First-principles data

With r2SCAN meta-GGA, we obtain for AuLaNiSn2 (P4/nmm, No. 129) a closest Ni–Sn contact distance of 2.48 Å, a closest Au–Sn contact distance of 2.79 Å and a closest La–Sn contact distance of 3.41 Å. Calculations on C32H28N6NiO4 (P-1, No. 2) with r2SCAN+rVV10 shifted to the HSE06 gap yield a direct absorption onset at α = 1 μm⁻¹ of 4.53 eV, a calculated absorption threshold measured from the band-gap energy of 0.54 eV, a direct absorption onset at α = 10 μm⁻¹ of 4.99 eV, a linear absorption coefficient (direct transitions, 589 nm) of 0.00 per μm and an ideal solar cell efficiency η (thickness L = 0.5 μm, direct absorption) of 0.0 %. Calculations on AuAsTe (Pca21) with HSE06 + SOC yield an intrinsic thermopower at 600 K with a scattering rate proportional to the density of states of -493 μV/K and an intrinsic thermopower at 900 K with a scattering rate proportional to the density of states of -342 μV/K. Calculations on AsGaSZn (R3m, No. 160) with r2SCAN meta-GGA yield an average ħω_LO of 38 meV. With r2SCAN meta-GGA, we obtain for HfP2Ti (P63mc, No. 186) an absorption cross section per unit volume of a small sphere in water from 400 to 700 nm of 16 μm²/μm³ and an absorption cross section per unit volume of a small sphere in water from 700 to 1350 nm of 5.3 μm²/μm³. Calculations on F6NaTl2Y (C2/m, No. 12) with r2SCAN meta-GGA yield a valence-band separation E_v1 − E_v2 of 0.00 eV. With DFT-LDA, we obtain for the (213) surface of ReV2 (I4/mmm, No. 139) a specific surface energy of 3.80 J m⁻². With r2SCAN+U, we obtain for the (001) surface of Fe2O14P4Sr (P-1, No. 2) (top layer half a layer of SrFe, then O) a specific surface energy of 0.98 J m⁻². Calculations on a Bi3Se4(0001)/barium magnesium niobate (0001) stack with r2SCAN+rVV10 (remark: this method failed a lab check: work of separation) yield a work of separation of 0.40 J m⁻². With r2SCAN meta-GGA, we obtain for Ge3Si4Sn3 (Imm2, No. 44) a mean bond length at the Sn site for 4-fold coordination of 2.595 Å. Calculations on Au3In4 (Cmmm, No. 65) with HSE06 hybrid DFT yield a density of electronic states g(E) within roughly 0.2 eV on either side of the Fermi level of 0.321 states/eV per atom. Calculations on AlBaGaSe4 (P4/nbm, No. 125) (at a temperature of 600 K) with r2SCAN+rVV10 yield a median group velocity of heat-carrying phonons along the direction of highest thermal conductivity of 1.6 km s⁻¹ and a κ-weighted median phonon lifetime for transport along the most conductive direction of 4.6 ps. Calculations on P2Sr (P21/c, No. 14) with r2SCAN + SOC (remark: The undoped crystal's own electrons and holes change the coefficient by 10 μV/K or more up to 10¹⁸ per cm³ at 900 K, and the second set's often at heavier doping and lower temperature too. Those values hang on the gap, and on giving electrons and holes the same relaxation time. r2SCAN usually makes a gap too narrow. HSE06 gives these bands a gap of 1.44 eV) yield a conductivity-to-relaxation-time ratio (undoped, most conductive direction, 600 K) of 0.00035 ×10¹⁸ per Ω m s, a conductivity-to-relaxation-time ratio (undoped, most conductive direction, 900 K) of 0.017 ×10¹⁸ per Ω m s, a σ_2/τ (undoped, 600 K) of 0.00017 ×10¹⁸ per Ω m s, a σ_2/τ (undoped, 900 K) of 0.0090 ×10¹⁸ per Ω m s, an undoped electrical conductivity over relaxation time along the third principal axis at 600 K of 0.00013 ×10¹⁸ per Ω m s and an undoped electrical conductivity over relaxation time along the third principal axis at 900 K of 0.0075 ×10¹⁸ per Ω m s. Calculations on a magnesium metavanadate (001)/copper indium diselenide (110) stack with r2SCAN+rVV10 with HSE06 band edges yield a valence band discontinuity ΔE_v (positive if higher in MgV2O6) of -2.49 eV and a conduction band discontinuity ΔE_c (positive if higher in MgV2O6) of 0.754 eV. Calculations on Sc7CCl12 (R3) with r2SCAN meta-GGA yield a 3d orbital population per Sc atom (occupied states) of 1.7, a centroid of the occupied Sc 3d PDOS (E_F = 0) of -3.33 eV, a 2p orbital population per C atom (occupied states) of 3.5, a centroid of the occupied C 2p PDOS (E_F = 0) of -3.18 eV, a 3p orbital population per Cl atom (occupied states) of 5.4 and a centroid of the occupied Cl 3p PDOS (E_F = 0) of -5.86 eV. Calculations on TiRh4Zn3 (I4/mmm) with r2SCAN meta-GGA yield an average Bader volume of Ti of 8.9 Å3, an average Bader volume of Rh of 16.8 Å3 and an average Bader volume of Zn of 10.7 Å3. Calculations on AuCHf2 (R-3m, No. 166) with r2SCAN meta-GGA yield a V_zz at the Hf nucleus of 7.98 ×10²¹ V/m², a η_Q(Hf) of 0.00, a Hf NQCC (absolute value) of 650 MHz, a highest ν_NQR(Hf) of 139 MHz and a η_Q(C) of 0.00. Calculations on kawazulite (Bi2SeTe2) with SCAN yield a calculated direct band gap of 0.307 eV. Experimentally, it has a band gap of 0.3 eV (kawazulite, rhombohedral tetradymite-type, single crystal, 295 K, infrared reflectance with Kramers-Kronig analysis). Calculations on AuCu3-type Sn3Th with r2SCAN meta-GGA yield a V_zz at the Th nucleus of 0.00 ×10²¹ V/m², a V_zz at the Sn nucleus of 20.8 ×10²¹ V/m² and a η_Q(Sn) of 0.00. Calculations on a nickel antimonide (10-10)/cubic carbon(100) stack with r2SCAN+rVV10 (remark: this method failed a lab check: work of separation) yield a work of separation of 1.99 J m⁻². Calculations on In3Ga5P2As6 (R3m) (at 3 GPa) with HSE06 hybrid DFT yield a calculated direct band gap of 0.874 eV. With r2SCAN meta-GGA, we obtain for the gallium–sulfur complex (Ga_i–S_O) in β-gallium sesquioxide (remark: S_O–Ga_i(+7) may not be converged; S_O–Ga_i(+5) may not be converged) a transition level ε(+7/+5) measured from the VBM of -0.52 eV. Calculations on ZrMn4Al8 (I4/mmm) with r2SCAN meta-GGA yield a compression modulus of 111 GPa. With dielectric-dependent PBE0, we obtain for amorphous Hf0.8Mg0.2O1.8 on GaN (remark: a learned potential made the glass) a calculated insulator bandgap E_g of 6.19 eV. With r2SCAN meta-GGA, we obtain for Sc3Si2 (P4/mbm, No. 127) (remark: the magnetic order is undecided) a net magnetization of 0.12 Bohr magnetons per atom. With r2SCAN meta-GGA, we obtain for AgAu6Ca3Ge4 (Imm2, No. 44) a 4d orbital population per Ag atom (occupied states) of 9.8, a centroid of the occupied Ag 4d PDOS (E_F = 0) of -4.86 eV, a 5d orbital population per Au atom (occupied states) of 9.7, a centroid of the occupied Au 5d PDOS (E_F = 0) of -4.86 eV, a 4s orbital population per Ge atom (occupied states) of 1.6 and a centroid of the occupied Ge 4s PDOS (E_F = 0) of -8.71 eV. Calculations on Pm-3m CsPbCl3(100) on P4/nmm SnO(001) with r2SCAN+rVV10 yield a work of separation of 0.24 J m⁻², a shortest distance across the interface of 3.92 Å and an interfacial dipole of -0.26 eV. With r2SCAN+rVV10, we obtain for P42/mnm MnF2(100) on Fm-3m SnTe(100) a work of separation of 0.335 J m⁻², a shortest distance across the interface of 2.93 Å and an interfacial dipole of 0.797 eV. Calculations on Mg2NbRh3 (P4/mmm, No. 123) with r2SCAN meta-GGA yield a density of states at the Fermi level of 0.33 per eV per atom. Calculations on BrI3Li2Zn (Pmn21, No. 31) with r2SCAN+rVV10 yield an energy above hull (E_hull) of 28 meV per atom, an energy of cohesion of 2.68 eV per atom, a theoretical density of 3.97 g cm⁻³ and a formation enthalpy with spin-orbit coupling of -1.134 eV per atom. Calculations on electrons in Al5C3N (P63mc) with r2SCAN + SOC (remark: The undoped crystal's own electrons and holes change the coefficient by 10 μV/K or more up to 10¹⁸ per cm³ at 900 K, and the second set's often at heavier doping and lower temperature too. Those values hang on the gap, and on giving electrons and holes the same relaxation time. r2SCAN usually makes a gap too narrow. HSE06 gives these bands a gap of 1.62 eV) yield a thermopower at 300 K for a doping level of 1e+18 cm⁻³ of -481 μV/K, a thermopower at 300 K for a doping level of 1e+19 cm⁻³ of -286 μV/K, a thermopower at 300 K for a doping level of 1e+20 cm⁻³ of -118 μV/K and a thermopower at 300 K for a doping level of 1e+21 cm⁻³ of -26 μV/K. With rVV10, we obtain for a 2D sheet of antimony monophosphide (P-1, No. 2) (2-layer stack) a cleavage energy E_cl of 0.48 J m⁻².